## Be2ZnCdTe4 [I-4]
vdW-DF3-opt2 results
atomic volume: 26.6 Å³/atom

## Mo2TiTa [Fm-3m]
PET-MAD-S 1.6 (machine-learned potential) results
formation energy from the elements: -0.15 eV per atom

## W3ScB4 [Pmm2]
r2SCAN meta-GGA results
formation energy from the elements: -0.51 eV per atom

## ε-TiH2 [I4/mmm]
r2SCAN meta-GGA results
lowest optical phonon frequency at Γ (imaginary shown as negative): 1086 cm^-1
phonon contribution to the basal-plane electrical resistivity at room temperature: 21.99 μΩ·cm
c-axis electron-phonon resistivity at room temperature: 20.43 μΩ·cm
electron-phonon coupling constant λ: 0.233
electronic mean free path at room temperature: 8.228 nm
experiment: TiH2 (Fm-3m): resistivity = 71 μΩ cm (polycrystal, 298 K, AC impedance at 10 Hz)

## CaAl2Si2 [P-3m1]
r2SCAN, from the Fermi surface results
direction-averaged plasma frequency: 1.34 eV

## PbHgF4 [P4/mmm]
DFT (PBEsol) results
K_0: 89 GPa

## Sn3Se2S4 [C2/m]
r2SCAN+rVV10 results
formation energy from the elements: -0.49 eV per atom

## MgBaSbF [P4/nmm]
HSE06 hybrid DFT results
theoretical E_g (direct): 1.75 eV

## AlInEu2S5 [Cm]
r2SCAN+rVV10 results
atomic volume: 24.3 Å³/atom

## CdMgSSe [P3m1], Se_S⁰ center, 36-atom supercell, elemental reference states
revPBE results
remark: doubtful: it includes the strain energy of another functional's geometry
E_form: 0.32 eV

## AlMgNaF6 [Imma]
PBEsol, harmonic results
lowest zone-centre optic phonon wavenumber calculated with PBEsol (negative when imaginary): 56 cm^-1
ω_max(Γ) (PBEsol, no NAC): 636 cm^-1
lowest cell-doubling zone-boundary phonon frequency from PBEsol (imaginary frequencies given as negative): 23 cm^-1
most negative phonon frequency (PBEsol, 0 if no imaginary modes): 0 cm^-1
highest phonon frequency calculated with PBEsol: 709 cm^-1
average phonon frequency (PBEsol): 312 cm^-1

## MnK2As2 [Ibam]
the learned potential PET-OMATPES, at its own relaxed structure and not DFT's results
MLIP-relaxed volume: 30.04 Å³/atom
formation energy (MLIP relaxation, no DFT): -0.598 eV per atom
ML-predicted energy above hull at the ML-relaxed geometry: 39 meV per atom